Computed values

r2SCAN run on KCuMnSe3 in P21/m finished: electric field gradient V_zz at K = -1.19 ×10²¹ V/m², asymmetry parameter η of the K EFG tensor = 0.78, magnitude of C_Q(K) = 1.73 MHz, highest K NQR frequency = 0.950 MHz, electric field gradient V_zz at Cu = 2.03 ×10²¹ V/m², asymmetry parameter η of the Cu EFG tensor = 0.75
r2SCAN run on ScPt3 in P6_3/mmc, #194 finished: enthalpy of formation = -1.08 eV per atom; vs observed: ScPt3 (Pm-3m): formation enthalpy -380 kJ/mol
r2SCAN run on Ba2SrAg3 in P4/mmm, #123 finished: elastic shear modulus = 12.7 GPa, tensile modulus = 33.0 GPa, Poisson's ratio (μ) = 0.30, density ρ = 5.84 g/cm^3, hydrostatic bulk modulus = 27.2 GPa, elastic anisotropy (universal index) = 0.00
r²SCAN+rVV10 run on SrHf4S8 in C2/m, #12 finished: CIE 1976 lightness = 49, colour parameter a* = 2, CIELAB yellow-blue coordinate b* = -21, chroma in the CIE L*a*b* colour space = 21
PBEsol run on In2O3 in C2/m, #12, at 8 GPa finished: electron band mass = 0.14 m_e; vs observed: In2O3 (cubic, Ia-3) at ambient pressure: electron mass 0.3 m_e
r2SCAN run on Ni8In2Se in P4/mmm finished: elastic shear modulus = 65.9 GPa, tensile modulus = 175 GPa, Poisson's ratio (μ) = 0.33, density ρ = 9.17 g/cm^3, hydrostatic bulk modulus = 169 GPa, elastic anisotropy (universal index) = 0.44
r2SCAN run on AgInGeS4 in I-4, #82 finished: electron band mass = 0.27 m_e
r2SCAN run on Rh7Zn in Fm-3m finished: enthalpy of formation = -0.09 eV per atom